ScPt₂Ag intermetallic (space group I4/mmm); r²SCAN; phonon contribution to the basal-plane electrical resistivity at 300 K: 8.845 uOhm cm; phonon resistivity ρph parallel to c at T = 300 K: 6.856 uOhm cm; dimensionless electron–phonon coupling λel-ph: 0.170; mean free path of electrons at 300 K: 18.67 nm
LaPt₄Zn₂ intermetallic (space group I4/mmm); r²SCAN; phonon contribution to the basal-plane electrical resistivity at 300 K: 27.60 uOhm cm; phonon resistivity ρph parallel to c at T = 300 K: 36.22 uOhm cm; dimensionless electron–phonon coupling λel-ph: 0.564; mean free path of electrons at 300 K: 4.919 nm
Ta₂Mo intermetallic (space group P4/mmm); GGA-PBEsol; phonon contribution to the basal-plane electrical resistivity at 300 K: 9.187 uOhm cm; phonon resistivity ρph parallel to c at T = 300 K: 16.90 uOhm cm; dimensionless electron–phonon coupling λel-ph: 0.540; mean free path of electrons at 300 K: 7.115 nm
YZr2B6 (space group P6/mmm); r²SCAN; phonon contribution to the basal-plane electrical resistivity at 300 K: 7.459 uOhm cm; phonon resistivity ρph parallel to c at T = 300 K: 9.252 uOhm cm; dimensionless electron–phonon coupling λel-ph: 0.224; mean free path of electrons at 300 K: 20.37 nm
AlHfPd2 (space group P4/mmm); GGA-PBEsol (remark: doubtful); phonon contribution to the basal-plane electrical resistivity at 300 K: 15.77 uOhm cm; phonon resistivity ρph parallel to c at T = 300 K: 21.84 uOhm cm; dimensionless electron–phonon coupling λel-ph: 0.599; mean free path of electrons at 300 K: 6.149 nm [measured: AlHfPd2 (Fm-3m): electron–phonon coupling constant 0.68 (polycrystal, by McMillan's formula, inverted McMillan formula from Tc and the Debye temperature)]
MoNi3Zn2 (space group P4/mmm); r²SCAN; phonon contribution to the basal-plane electrical resistivity at 300 K: 14.51 uOhm cm; phonon resistivity ρph parallel to c at T = 300 K: 13.71 uOhm cm; dimensionless electron–phonon coupling λel-ph: 0.303; mean free path of electrons at 300 K: 8.388 nm
Ba₂ZnAu intermetallic (space group P3m1); r²SCAN; phonon contribution to the basal-plane electrical resistivity at 300 K: 125.0 uOhm cm; phonon resistivity ρph parallel to c at T = 300 K: 97.75 uOhm cm; dimensionless electron–phonon coupling λel-ph: 0.654; mean free path of electrons at 300 K: 2.131 nm
Ti₆CSb₂ (space group P6̄2m); r²SCAN (remark: doubtful); phonon contribution to the basal-plane electrical resistivity at 300 K: 292.5 uOhm cm; phonon resistivity ρph parallel to c at T = 300 K: 118.5 uOhm cm; dimensionless electron–phonon coupling λel-ph: 0.711; mean free path of electrons at 300 K: 1.620 nm
tantalum tungsten niobium phosphide (Ta₂WNbP₄) (space group P6̄m2); r²SCAN; phonon contribution to the basal-plane electrical resistivity at 300 K: 26.30 uOhm cm; phonon resistivity ρph parallel to c at T = 300 K: 22.51 uOhm cm; dimensionless electron–phonon coupling λel-ph: 0.223; mean free path of electrons at 300 K: 11.15 nm
zirconium monoarsenide (space group P6₃/mmc), started as NiAs type; GGA-PBEsol; phonon contribution to the basal-plane electrical resistivity at 300 K: 45.37 uOhm cm; phonon resistivity ρph parallel to c at T = 300 K: 26.36 uOhm cm; dimensionless electron–phonon coupling λel-ph: 0.405; mean free path of electrons at 300 K: 4.486 nm
PtLi₂In intermetallic (space group P4/mmm), on the lattice of PtAu2In; GGA-PBEsol; phonon contribution to the basal-plane electrical resistivity at 300 K: 12.65 uOhm cm; phonon resistivity ρph parallel to c at T = 300 K: 21.55 uOhm cm; dimensionless electron–phonon coupling λel-ph: 0.522; mean free path of electrons at 300 K: 7.781 nm
PtAu₂In intermetallic (space group P4/mmm); GGA-PBEsol (remark: doubtful); phonon contribution to the basal-plane electrical resistivity at 300 K: 15.01 uOhm cm; phonon resistivity ρph parallel to c at T = 300 K: 28.46 uOhm cm; dimensionless electron–phonon coupling λel-ph: 0.572; mean free path of electrons at 300 K: 6.890 nm
Ca2ZnGa3Al4 (space group P-4m2); r²SCAN; phonon contribution to the basal-plane electrical resistivity at 300 K: 16.72 uOhm cm; phonon resistivity ρph parallel to c at T = 300 K: 135.2 uOhm cm; dimensionless electron–phonon coupling λel-ph: 0.365; mean free path of electrons at 300 K: 11.83 nm